Within r2SCAN + spin-orbit coupling, InPd$_2$Ti$_2$Sb (I$\bar{4}$2d, tetragonal) is found to have a r2SCAN gap with the coupling of 0.52 eV.
Within DFT (r2SCAN), Zn$_3$Pd$_2$Sr (Cmcm, orthorhombic) is found to have a quadrupole coupling size (Pd) of 145 MHz and a highest NQR line (Pd) of 43.1 MHz.
Within DD-RSH-CAM, a hydrogen interstitial defect in PbSb2O6-type calcium metaantimonate (remark: further charges may be stable) is found to have a transition level above valence band (+1/0) of 6.24 eV, a transition level below conduction band (+1/0) of 0.46 eV and a transition level above valence band (0/-1) of 6.53 eV.
Pt$_2$NiRb$_2$Se$_4$ (Fmmm, orthorhombic) was studied in r2SCAN+rVV10, where its formation energy equals -0.76 eV/atom.
Within r2SCAN+U, MoSi2O6 (C2/c) is found to have a Curie temperature of 17 K, a mean field temperature of 35 K, a Curie Weiss temperature of 35 K, a magnon bandwidth of 17 meV, a spin wave stiffness of 17 meV Å² and an exchange stiffness of 0.12 pJ/m.
Within DFT (r2SCAN), AlCuEr (P$\bar{6}$2m, hexagonal) is found to have an absorption of a small sphere in water (400 to 700 nm) of 16 μm²/μm³ and an absorption of a small sphere in water (700 to 1350 nm) of 5.6 μm²/μm³.
CaBa$_8$B$_6$N$_{12}$ (Pm$\bar{3}$m, cubic) was studied in DFT (r2SCAN), where its energy above hull equals 3 meV/atom, its cohesive energy equals 5.42 eV/atom and its density equals 4.60 g/cm³.
Within r2SCAN+rVV10, Ga$_2$CdCl$_8$ (C2/m, monoclinic) is found to have a volume of 26.6 Å³/atom.
AcBr$_3$(10$\bar{1}$1) contacted by VH$_2$(110) was studied in r2SCAN+rVV10 with HSE06 band edges (remark: this method failed a lab check: a barrier's change between two metals on one substrate), where its electron barrier equals 1.77 eV and its hole barrier equals 3.16 eV.
NiCu$_4$Si$_2$S$_7$ (P1, triclinic) was studied in DFT (r2SCAN), where its nearest neighbours (Si–S) equals 2.11 Å, its nearest neighbours (Ni–S) equals 2.25 Å and its nearest neighbours (Cu–S) equals 2.26 Å.
Within HSE06+BSE, wolframite-type gallium tantalate (P2/c, monoclinic) (-0.5% uniaxial strain along [100]) (remark: doubtful: the k-points may have missed a band edge, or a crossing of bands) is found to have a binding energy of the lowest direct exciton of 0.528 eV.
Within WC, WRu4Al3 (I4/mmm) is found to have a computed band gap of 0.00 eV.
YScZr6Cu4 (Pmm2) was studied in hybrid DFT (HSE06), where its computed band gap equals 0.00 eV.
MnNbTi (Imma, orthorhombic) was studied in DFT (r2SCAN), where its interband ε2 (0.5 eV) equals 50, its interband ε2 (0.75 eV) equals 52, its interband ε2 (1 eV) equals 42, its interband ε2 (1.25 eV) equals 41, its interband ε2 (1.5 eV) equals 40 and its interband ε2 (2 eV) equals 32.
AuPd$_2$Mg$_6$ (P$\bar{3}$m1, trigonal) was studied in DFT (r2SCAN), where its states at Fermi level with spin-orbit coupling equals 0.33 per eV per atom.
GeI3Br4 (Amm2) was studied in r2SCAN+rVV10, where its states at the Fermi level equals 0.062 per eV per atom.
Within hybrid DFT (HSE06), InNa$_6$F$_{12}$ (R$\bar{3}$, rhombohedral) is found to have a sizes of the largest moments within atomic spheres (F) of 0.49 μB.
Within r2SCAN+rVV10, C$_6$H$_{14}$N$_8$O$_4$ (P2$_1$/c, monoclinic) is found to have an energy above hull of 181 meV/atom, a cohesive energy of 4.38 eV/atom and a density of 1.62 g/cm³.
Within DFT (r2SCAN), cristobalite-type BPO4 (I-4) is found to have a shear modulus of 66 GPa and a Young's modulus of 148 GPa.
Within DFT (r2SCAN), MgHfZn4 (P6/mmm) is found to have an electrons per atom (filled shells, Hf 5d) of 4.2, a band centre from the Fermi level (filled shells, Hf 5d) of -2.18 eV, an electrons per atom (filled shells, Zn 3d) of 10 and a band centre from the Fermi level (filled shells, Zn 3d) of -7.55 eV.
Within r2SCAN+rVV10, C9H4FeN2O4 (P21/c) is found to have a mean Bader charge (Fe) of 1.48 e, a mean Bader charge (C) of 0.59 e, a mean Bader charge (O) of -1.27 e, a mean Bader charge (N) of -1.34 e and a mean Bader charge (H) of 0.24 e.
Within hybrid DFT (HSE06), substitutional sulfur on the fluorine site in Zn$_3$Ag$_2$F$_8$ (C2/m, monoclinic) (site 4i at 0.1 0 0.67) (remark: further charges may be stable) is found to have a transition level above valence band (0/-1) of 1.48 eV and a transition level below conduction band (0/-1) of 2.11 eV.
Sb$_4$Te$_2$Se (R$\bar{3}$m, rhombohedral) was studied in r2SCAN+rVV10, with independent particles, where its film's extinction coefficient k at 248 nm equals 2.19 and its film's refractive index n at 248 nm equals 0.79.
Within a dielectric-dependent hybrid + spin-orbit coupling, the KNbO$_3$/K$_x$Ag$_{1-x}$NbO$_3$ (x = 0.5) heterojunction, strained to K$_{0.5}$Ag$_{0.5}$NbO$_3$ (001) is found to have a hole barrier from the first layer into the second of -0.275 eV, a computed first layer's gap of 2.931 eV and a computed second layer's gap of 2.731 eV.
Pt$_4$Ni$_3$Ta (I4/mmm, tetragonal) was studied in DFT (r2SCAN), where its nearest neighbours (Ni–Pt) equals 2.62 Å and its nearest neighbours (Ta–Pt) equals 2.69 Å.
Within DFT (r2SCAN), Ni$_3$Co$_3$Ru (R3m, rhombohedral) (+0.75% biaxial strain in the (0001) plane) (remark: doubtful: the average over energy may be far from the value at the Fermi level itself, and can even change the other way) is found to have a density of states within about 0.2 eV of the Fermi level of 1.125 states/eV per atom.
Within hybrid DFT (HSE06), zinc-blende SiGe (+2.25% uniaxial strain along [110], other dimensions held) (remark: without LO-TO splitting) is found to have a highest zone-center phonon of 418 cm-1. Measurements on Si0.5Ge0.5 (diamond-type random alloy, Fd-3m) find a highest zone-centre phonon of 490 cm⁻¹ (film, 300 K, Raman scattering).
Ca2Ni4ZnGe3 (P-4m2) was studied in DFT (r2SCAN), where its reflectance (450 nm) equals 50 %, its reflectance (550 nm) equals 55 %, its reflectance (633 nm) equals 63 % and its reflectance (650 nm) equals 63 %.
Rb$_2$Ga$_2$O$_7$H$_6$ (Aea2, orthorhombic) was studied in r2SCAN + spin-orbit coupling, where its valence spin splitting equals 3 meV and its conduction spin splitting equals 0.00 meV.
Ti$_3$Si (I$\bar{4}$, tetragonal) was studied in DFT (r2SCAN) (remark: metallic, and in good metals electrons carry most of the heat), where its bulk over shear modulus equals 1.99, its longitudinal sound speed equals 7.04 km/s, its transverse sound speed equals 3.86 km/s, its mean sound speed equals 4.31 km/s, its Debye temperature equals 506 K and its minimum lattice thermal conductivity equals 1.3 W/(m K).
In$_5$Pd$_4$Rh (P4/mmm, tetragonal) was studied in DFT (r2SCAN), where its resistivity times mean free path along worst axis equals 13.0 ×10⁻¹⁶ Ω m² and its spin polarisation of current equals 6 %.
AlCo$_4$CuSe$_8$ (F$\bar{4}$3m, cubic) was studied in DFT (r2SCAN), where its rms displacement along one axis at 298 K (Cu) equals 0.097 Å, its rms displacement along one axis at 298 K (Co) equals 0.068 Å, its rms displacement along one axis at 298 K (Al) equals 0.079 Å and its rms displacement along one axis at 298 K (Se) equals 0.073 Å.